[lab-measured] Tl2S (distorted anti-CdI2 type, R3, hexagonal axes, Z = 27, synthetic): volume of the conventional unit cell = 2342 Å³
[lab-measured] NbN (B8_1, P63/mmc, Z = 2): volume of the conventional unit cell = 42.22 Å³
[lab-measured] CH (P21/c, Z = 12, 298 K, diffraction): volume of the conventional unit cell = 223.1 Å³
[lab-measured] K2SrV4O12 (P4/nbm, 38 atoms per cell, diffraction): volume of the conventional unit cell = 636.4 Å³